cubic ZrMo2(111) covered by β-Ta2N(0001) by r2SCAN+rVV10 -> work of separation W_sep 6.63 J/m2, closest atomic contact across the interface 2.72 Å, work function of Ta2N minus that of ZrMo2 0.154 eV
Fr2Ga2As2O7 (Imm2) by r2SCAN shifted to the HSE06 gap -> direct-transition absorption onset at α = 1 × 10⁴ cm⁻¹ 4.96 eV, theoretical absorption onset relative to the band gap 0.14 eV, direct-transition absorption onset at α = 10 × 10⁴ cm⁻¹ 5.39 eV, α at 589 nm (direct transitions only) 0.00 per μm, ideal solar cell efficiency for a 0.5 μm thick absorber with direct absorption only 0.0 %
Sr3Ir2Sn2 (Pbcm) by r2SCAN -> ρλ along the worst axis 108 ×10⁻¹⁶ Ω m²
C36 MgNi2, neutral nickel vacancy, Ni-rich by r2SCAN -> defect formation enthalpy ΔH_f 1.34 eV
C10H8Br2Cl2N2Pt (P-1), at 4 GPa by HSE06+D3(BJ) -> theoretical direct band gap 2.922 eV
Cu3ZnCr8Se16 (R3m), at 600 K by r2SCAN (remark: metallic, and in good metals electrons carry most of the heat; the lattice part leaves out scattering by electrons, so may be too high) -> lattice thermal conductivity (k_L) 4.9 W/(m K), isotopically pure κ_ph 4.9 W/(m K), phonon thermal conductivity κ_ph in grains of size 100 nm 3.2 W/(m K), phonon thermal diffusivity 2.4 mm²/s, constant-volume volumetric heat capacity ρc_v 2.02 MJ/(m³ K), heat-capacity-weighted anharmonic phonon linewidth as a percentage of frequency 1.7
Pd2AuIn (P4/mmm) by HSE06 -> elastic stiffness coefficient c33 198.3 GPa, elastic stiffness coefficient c44 75.79 GPa, ν_H 0.331, longitudinal wave speed c_L in a polycrystal 4.116 km s⁻¹, polycrystalline transverse sound velocity 2.069 km s⁻¹, elastic Debye temperature θ_D 270.6 K
NbZnI4 (C2/m) by HSE06+D3(BJ) -> theoretical energy band gap 0.00 eV
LuAlO3 (lutetium orthoaluminate) (Pnma) by HSEsol -> theoretical energy band gap 7.87 eV
Eu2STe (P4/mmm) by r2SCAN -> average volume per atom 30.4 Å3/atom
Ni4PdN (C2/c) by r2SCAN -> PDOS(E_F) of nickel 3d orbitals per eV per atom of Ni 0.84, PDOS(E_F) of palladium 4d orbitals per eV per atom of Pd 0.89, PDOS(E_F) of nitrogen 2p orbitals per eV per atom of N 0.28
Mg3ZnSi3As6Se (R3) by r2SCANh -> static dielectric constant κ 10.1
La3SbS6 (Cmc2_1), conduction electrons by r2SCAN+SOC -> thermopower S with 1e+18 carriers/cm³ at 600 K -661 μV/K, thermopower S with 1e+19 carriers/cm³ at 600 K -462 μV/K
WO3 (tungstic oxide) (P2_1/c), at 300 K by r2SCAN -> third- to second-order force ratio F_3/F_2 in percent at classical thermal displacements 13, percent 4-phonon contribution to τ⁻¹ of heat-carrying phonons 7, percentage contribution of tunneling to thermal conductivity 6
Pd6As (P4/mmm) by r2SCAN -> shear modulus of elasticity 50.8 GPa, Young modulus 139 GPa, Poisson's ratio 0.36, mass per unit volume 10.8 g cm⁻³, incompressibility K 169 GPa, A_U 0.41
YP3O9 (yttrium polyphosphate) (Cc) by r2SCAN -> effective mass m_n* for electrons 23° away from the c axis 0.56 m_e, effective mass of conduction electrons along a direction inclined 23° to the reciprocal lattice vector a* 0.57 m_e, conduction-band effective mass along b 0.57 m_e
Ti4Mn2Si5 (Ibam) by r2SCAN -> E_f -0.67 eV atom⁻¹
LiGdHg7Cd7Te8Se8 (P1) by r2SCAN+rVV10 (remark: the magnetic order is undecided) -> maximum local magnetic moment 6.99 μ_B, volume magnetization μ_0M 0.08 T, ferromagnetic stabilization energy relative to the lowest competing magnetic order 0.0 meV per magnetic atom
Ba2SiSe2S2 (P2_1/m) by r2SCAN+rVV10 -> distance between the nearest silicon and sulfur atoms 2.11 Å, distance between the nearest silicon and selenium atoms 2.28 Å, distance between the nearest barium and sulfur atoms 3.19 Å
Ce2NpO6 (P-3m1) by r2SCAN -> magnitude of the Np spin magnetic moment with spin-orbit coupling 2.46 μ_B, net spin magnetisation including spin-orbit coupling 2.84 μB per formula unit
La4Se3S (Pm-3m) by PBEsol+SOC (remark: doubtful: the k-mesh, or the interpolation on it, may be too coarse) -> average DOS within approximately ±0.2 eV of the Fermi level 0.550 states/eV per atom
BaAs (P-62m), at 300 K by r2SCAN+rVV10 -> third- to second-order force ratio F_3/F_2 in percent at classical thermal displacements 23, percent 4-phonon contribution to τ⁻¹ of heat-carrying phonons 7, percentage contribution of tunneling to thermal conductivity 6
SrCaSn (Pnma), strontium vacancy, in the growth that favours it most by r2SCAN with HSE06 band edges -> ΔE_f(q = +2) with the Fermi energy at the VBM 2.71 eV, ΔE_f(q = 0) with the Fermi energy at the VBM 2.14 eV, ΔE_f(q = -1) with the Fermi energy at the VBM 2.15 eV, ΔE_f(q = -2) with the Fermi energy at the VBM 2.20 eV
NbMo (Pm-3m), hafnium-on-niobium substitution, 12.5% Hf by vdW-DF-C09 -> average DOS within approximately ±0.4 eV of the Fermi level 0.807 states/eV per atom
W4Ag (I4/m), gold-on-silver substitution, 1 in 5 by r2SCAN -> energy of substitution -0.75 eV
Ni3RuSi2 (Pmc2_1) by r2SCAN -> imaginary dielectric function ε_2 (interband only) at 3 eV 15, imaginary dielectric function ε_2 (interband only) at 5 eV 8.4
sphalerite-type cadmium(II) telluride by LDA -> average volume per atom 32.6 Å3/atom; vs experiment: volume = 34.01 Å³/atom (diffraction)
Zr2Ti3Ge4 (P2_1/c) by r2SCAN -> principal component of the electric field gradient at the zirconium site 2.31 ×10²¹ V/m², electric field gradient asymmetry η at the zirconium nucleus 0.55, absolute value of eQV_zz/h at the zirconium nucleus 9.82 MHz, max. NQR freq. (Zr) 2.80 MHz
BaLa3Pd (Pm-3m) by PET-OMAD-S (machine-learned potential) -> G_H 14.38 GPa, polycrystalline Young's modulus (Hill) 38.37 GPa, elastic stiffness coefficient c11 96.07 GPa, elastic stiffness coefficient c12 9.83 GPa, elastic stiffness coefficient c44 5.38 GPa, ν_H 0.334
rutile iron difluoride by AM05 -> spin magnetic moment of Fe 3.35 μ_B; vs experiment: ordered moment = 4.05 μB (rutile, powder, for Fe, neutron diffraction)
MgZn3Se4 (P-43m), hydrogen in an interstitial position by HSE06 -> (+/−) transition level above the valence band 1.83 eV, (+/−) transition level below the conduction band 0.80 eV
MgB4 (Pnma) by rev-vdW-DF2 -> E_f -0.14 eV atom⁻¹; vs experiment: formation enthalpy = -105.1 kJ/mol (298 K)